Comparing methods with experiment: Debye temperature

### BaCu13 (Fm-3c)
| source | value | notes |
|---|---|---|
| r2SCAN meta-GGA | 312 K | calculated |
| experiment | 307 K | cubic NaZn13 type, calorimetric, low-temperature specific heat |

### B20 CoSi
| source | value | notes |
|---|---|---|
| r2SCAN meta-GGA | 664.1 K | calculated |
| GGA-PBEsol | 653.6 K | calculated |
| HSE06 hybrid DFT | 668.5 K | calculated |
| experiment | 625 K | single crystal, from elastic constants, from measured low-temperature elastic constants |

### LaCuSb2 (P4/nmm)
| source | value | notes |
|---|---|---|
| GGA-PBEsol | 245.3 K | calculated |
| experiment | 231 K | with a measured composition of LaCu₀.₉₇Sb₂, from the low-temperature heat capacity, on a single crystal |

### orthorhombic perovskite NdGaO3
| source | value | notes |
|---|---|---|
| GGA-PBE | 468 K | calculated |
| DFT-LDA | 497 K | calculated |
| HSE06 hybrid DFT | 507 K | calculated |
| experiment | 514.2 K | 77 K, from elastic constants, ultrasonic elastic constants |

### B20 ReSi
| source | value | notes |
|---|---|---|
| GGA-PBEsol | 396.7 K | calculated |
| r2SCAN meta-GGA | 385 K | calculated |
| PET-OMAD-S (machine-learned potential) | 377.2 K | calculated |
| experiment | 420 K | FeSi type, calorimetric, extrapolated to 0 K |

### Ta2Se (P4/nmm)
| source | value | notes |
|---|---|---|
| r²SCAN+rVV10 | 240 K | calculated |
| experiment | 271 K | layered tetragonal, tP6, ceramic, calorimetric, heat capacity |

### cubic Mg2Sn
| source | value | notes |
|---|---|---|
| DFT-LDA | 321.2 K | calculated |
| r2SCAN meta-GGA | 353.3 K | calculated |
| GGA-PBEsol | 315.8 K | calculated |
| experiment | 240 K | - |

### ullmannite (NiSbS)
| source | value | notes |
|---|---|---|
| r2SCAN meta-GGA | 370 K | calculated |
| GGA-PBEsol | 377.3 K | calculated |
| PET-OMAD-S (machine-learned potential) | 373.3 K | calculated |
| experiment | 310 K | calorimetric, low-temperature heat capacity |

### URhIn5 (P4/mmm)
| source | value | notes |
|---|---|---|
| r2SCAN meta-GGA | 258 K | calculated |
| experiment | 165 K | tetragonal HoCoGa5-type, single crystal, calorimetric, specific heat |
| experiment | 187 K | tetragonal HoCoGa5-type, single crystal, calorimetric, low-temperature specific heat |

### Fe (Im-3m)
| source | value | notes |
|---|---|---|
| DFT-LDA | 551.8 K | calculated |
| GGA-PBE | 433.3 K | calculated |
| experiment | 460 K | α, calorimetric, specific heat |
| experiment | 467 K | bulk Fe, approximate value |

### NiAs-type PdTe
| source | value | notes |
|---|---|---|
| GGA-PBEsol | 195.9 K | calculated |
| r2SCAN meta-GGA | 177.3 K | calculated |
| DFT-LDA | 207.2 K | calculated |
| experiment | 213 K | NiAs-type hexagonal, single crystal, calorimetric, low-temperature specific heat |

### Na4Si23 (Pm-3n)
| source | value | notes |
|---|---|---|
| r2SCAN meta-GGA | 574 K | calculated |
| experiment | 542 K | clathrate type-I, calorimetric, heat capacity |
| experiment | 570 K | clathrate type-I, X-ray powder diffraction |